DFT results

Compound & Symmetry & Case & Functional & Remark & Result & expt. \\
\hline
Ba2H4N2S & C2/m & - & r2SCAN & - & volume per atom 18 Å³/atom & - \\
Gd2OSe2 & Pnma & - & r2SCAN+rVV10 & - & calculated smallest direct gap 1.91 eV & - \\
Mo2O5 & C2/c & - & r2SCAN+U & - & volume per atom 15 Å³/atom & - \\
Cu2NaO3 & Cmmm & - & r2SCAN & - & fraction of incident solar radiation absorbed by a flat surface 68 %; principal plasma energy ratio ħω_p,mid/ħω_p,max 0.54; optical reflectivity at a wavelength of 555 nm 25 %; −Re(ε)/Im(ε) at a wavelength of 555 nm 0.00; absolute reflectance anisotropy between polarizations at 555 nm 26 points & - \\
CaCu5-type Cu5Y & P6/mmm & - & r2SCAN & - & formation energy from the elements -0.2 eV atom⁻¹ & - \\
Al5Ta3 & P4/mmm & - & r2SCAN & - & bulk modulus B0 152 GPa & - \\
AlCNb2 MAX phase & P63/mmc & at p = 2 GPa & PBEsol & - & average DOS within approximately ±0.2 eV of the Fermi level 0.390 states/eV per atom & - \\
H5NaTa2W3 & P4/mmm & - & r2SCAN & - & D_calc 13.35 g/cm3; energy of cohesion 4.83 eV atom⁻¹; electronic density of states at the Fermi level N(EF) 0.30 per eV per atom & - \\
TiRuBe2 & Fm-3m & - & r2SCAN & - & D_calc 6.11 g/cm3; energy of cohesion 4.96 eV atom⁻¹; electronic density of states at the Fermi level N(EF) 0.66 per eV per atom & - \\
L21 Cu2InTi & - & - & r2SCAN & - & D_calc 8.08 g/cm3; decomposition energy (negative if stable) 3 meV atom⁻¹; energy of cohesion 3.87 eV atom⁻¹; electronic density of states at the Fermi level N(EF) 0.45 per eV per atom & - \\
AlAsGeSe & P4/mmm & (1 1 0) face, film thickness 10.9 Å & optB88-vdW & doubtful: it includes the strain energy of another functional's geometry & E_surf 0.4 J/m2 & - \\
CdSe5TeZn5 & Cm & Cu(Zn) (site 3 of 5), doped with 10% copper & r2SCAN & - & length of lattice vector a 15.28 Å; b-axis length 4.045 Å; unit-cell parameter c 9.841 Å; average distance from the impurity site to the 4 nearest atoms 2.425 Å; atomic volume change ΔΩ/Ω0 -1.031 % & - \\
rhombohedral Sb & R-3m & - & PBEsol & doubtful & average DOS within approximately ±0.2 eV of the Fermi level 0.073 states/eV per atom; energy per atom referenced to the Pm-3m structure -47.31 meV atom⁻¹ & - \\
CGe2Si & P-4m2 & [001] axis strained uniaxially by -2% & PBEsol & - & average DOS within approximately ±0.2 eV of the Fermi level 0.062 states/eV per atom; arithmetic mean of the Voigt and Reuss shear moduli 75.05 GPa; Young's modulus E in the Hill approximation 185.1 GPa; C11 203.1 GPa; C12 57.80 GPa; C13 79.55 GPa & - \\
CHPO & Pmn21 & - & r2SCAN & - & volume per atom 9 Å³/atom & - \\
Ba2Nb5O9 & P4/mmm & - & r2SCAN with the coupling to phonons & - & γ (r2SCAN) 6.64 mJ/(mol K²) & - \\
IrLiScY & P4/nmm & - & r2SCAN & - & D_calc 7.24 g/cm3; energy of cohesion 4.84 eV atom⁻¹; electronic density of states at the Fermi level N(EF) 0.54 per eV per atom & - \\
As2BrK5Zn & P3m1 & - & r2SCAN & - & D_calc 2.51 g/cm3; decomposition energy (negative if stable) 30 meV atom⁻¹; energy of cohesion 2.29 eV atom⁻¹ & - \\
Ba11O13V & P4/mmm & - & r2SCAN+U & - & net magnetic moment μ 0.0 μB per atom & - \\
Pb2PaO4Cl & P4/mmm & - & r2SCAN+rVV10 & - & bulk modulus B0 88 GPa & - \\
Bi2S3 & - & 2D sheet & PBE & - & lowest Γ-point phonon frequency excluding acoustic modes (imaginary reported as negative) 38.82 cm^-1 & - \\
Na3As-type Na3Sb & - & under biaxial strain of -2% in the (0001) plane & PBE+D3(BJ) & - & hole effective mass (harmonic mean over directions) 0.222 m_e & - \\
ordered HgTe0.75S0.25 & P-43m & - & Stillinger-Weber (force field) & - & arithmetic mean of the Voigt and Reuss shear moduli 15.90 GPa; Young's modulus E in the Hill approximation 42.90 GPa; ω_max(Γ) of the simulation cell 321.1 cm^-1; mixing enthalpy with respect to F-43m HgTe and F-43m HgS 15.33 meV atom⁻¹; Poisson's ratio νH in the Hill approximation 0.349; polycrystalline longitudinal sound velocity 2.915 km/s & - \\
CaRbSb & P4/nmm & start: HSE06 & G0W0@HSE06 & - & minimum direct G0W0 band gap (HSE06 starting point) 2.96 eV; Eg^dir − Eg (HSE06+G0W0) 0.14 eV & - \\
Li2O3Si & Cmc21 & - & r2SCAN & - & bulk modulus B0 82 GPa & - \\
AgCuF4 & P21/c & 2D sheet, 1-layer & PBE+D3(BJ) & - & cleavage energy Ecl 0.5 J/m2 & - \\
Be4FeV & P-3m1 & - & r2SCAN & - & maximum atomic magnetic moment μ_max 2.35 μB; saturation magnetisation μ_0M_s 0.00 T; absolute value of the spin polarization at EF 0.0 %; energy gain of the FM state over the most stable alternative spin configuration -33 meV per magnetic atom & - \\
PbNbS2 & P63/mmc & pair: Nb Pb & a learned potential & - & minimum energy cost of exchanging two atoms (MLIP) 6.86 eV & - \\
As2K2Pd & Cmcm & - & PBE & - & volume per atom 28 Å³/atom & - \\
Ga2InSSe2 & P1 & - & r2SCAN+rVV10 & - & volume per atom 25 Å³/atom & - \\
I2LaSiY & C2/m & - & r2SCAN+rVV10 & - & net magnetic moment μ 0.0 μB per atom & - \\
orthorhombic Cu2GeSe3 & - & - & r2SCAN+rVV10 & - & volume per atom 21 Å³/atom & Cu2GeSe3 (Cc): volume 21.48 Å³/atom (293 K, diffraction) \\